First-principles data

We ran PET-OMat-S (machine-learned potential) on Mg3Cd2ZnSe6 [P-4m2] and found that its volume is 27 Å³ per atom.

When SrC2N4H2 [C2/c] is calculated with r2SCANh, the volume is 12 Å³ per atom.

We ran r2SCAN meta-GGA on RuAl2 [I4/mmm] and found that its volume is 14 Å³ per atom.

We ran r2SCAN meta-GGA on NiSn2 [Fm-3m] and found that its volume is 20 Å³ per atom.

Experiment gives LaF3 (P63cm) a volume of 13.62 Å³/atom (diffraction). When LaF3 [P63cm] is calculated with r2SCAN meta-GGA, the volume is 14 Å³ per atom.

We ran r2SCAN meta-GGA on CaRuInGe2 [P4/nmm] and found that its volume is 21 Å³ per atom.

We ran r2SCAN meta-GGA on TaMo [Cmmm] and found that its volume is 17 Å³ per atom.

When ordered In1.5Ga0.5O3 [R3] is calculated with PBE0, the volume is 12 Å³ per atom.

When Ru2GaAl [P4/mmm] is calculated with r2SCAN meta-GGA, the volume is 13 Å³ per atom.

We ran r2SCAN meta-GGA on Ta5Nb4 [I4/mmm] and found that its volume is 18 Å³ per atom.

When RbNbOBr4 [C2] is calculated with r2SCAN+rVV10, the volume is 28 Å³ per atom.

When Pb3CdSnS5 [R3m] is calculated with AM05, the volume is 25 Å³ per atom.